Within r²SCAN, epsilon-tricobalt nitride is found to have a ZPE-induced relative change in equilibrium volume of 0.66 % of volume, an equilibrium volume at 300 K of 9.79 Å³ per atom, a ρ(300 K) of 8.09 g/cm3, a static bulk modulus of 200 GPa, an incompressibility at 0 K of 193 GPa and an incompressibility at 300 K of 187 GPa. In the lab, Co3N (hexagonal close-packed) shows a density of 7.92 g/cm³.
AlTi4N3 in P63/mmc was studied in r²SCAN, where its ZPE-induced relative change in equilibrium volume equals 0.73 % of volume, its equilibrium volume at 300 K equals 11.37 Å³ per atom, its ρ(300 K) equals 4.76 g/cm3, its static bulk modulus equals 211 GPa, its incompressibility at 0 K equals 205 GPa and its incompressibility at 300 K equals 203 GPa. Measurements on it find a volume of 11.33 Å³/atom (diffraction), a density of 4.6 g/cm³ (polycrystal, under 1 vol% TiN) and a bulk modulus of 216 GPa (MAX phase).
Mo2C in P-31m was studied in r²SCAN, where its ZPE-induced relative change in equilibrium volume equals 0.46 % of volume, its equilibrium volume at 300 K equals 12.54 Å³ per atom, its ρ(300 K) equals 9.00 g/cm3, its static bulk modulus equals 310 GPa, its incompressibility at 0 K equals 304 GPa and its incompressibility at 300 K equals 301 GPa. In the lab, Mo2C (hexagonal close-packed L'3, P63/mmc) shows a density of 9.18 g/cm³ (293 K, experimental). In the lab, Mo2C (phase not stated) shows a bulk modulus of 307 GPa.
Within r²SCAN, full-Heusler FeCo2Ge is found to have a ZPE-induced relative change in equilibrium volume of 0.49 % of volume, an equilibrium volume at 300 K of 11.72 Å³ per atom, a ρ(300 K) of 8.73 g/cm3, a static bulk modulus of 209 GPa, an incompressibility at 0 K of 205 GPa and an incompressibility at 300 K of 200 GPa.
Within r²SCAN, Si3C in P-4m2, tetragonal is found to have a ZPE-induced relative change in equilibrium volume of 0.64 % of volume, an equilibrium volume at 300 K of 14.81 Å³ per atom, a ρ(300 K) of 2.70 g/cm3, a static bulk modulus of 132 GPa, an incompressibility at 0 K of 129 GPa and an incompressibility at 300 K of 129 GPa.
W5Si3 in I4/mcm was studied in r²SCAN, where its ZPE-induced relative change in equilibrium volume equals 0.32 % of volume, its equilibrium volume at 300 K equals 14.38 Å³ per atom, its ρ(300 K) equals 14.48 g/cm3, its static bulk modulus equals 285 GPa, its incompressibility at 0 K equals 282 GPa and its incompressibility at 300 K equals 278 GPa. In experiments on it, the density is 14.4 g/cm³ (298 K).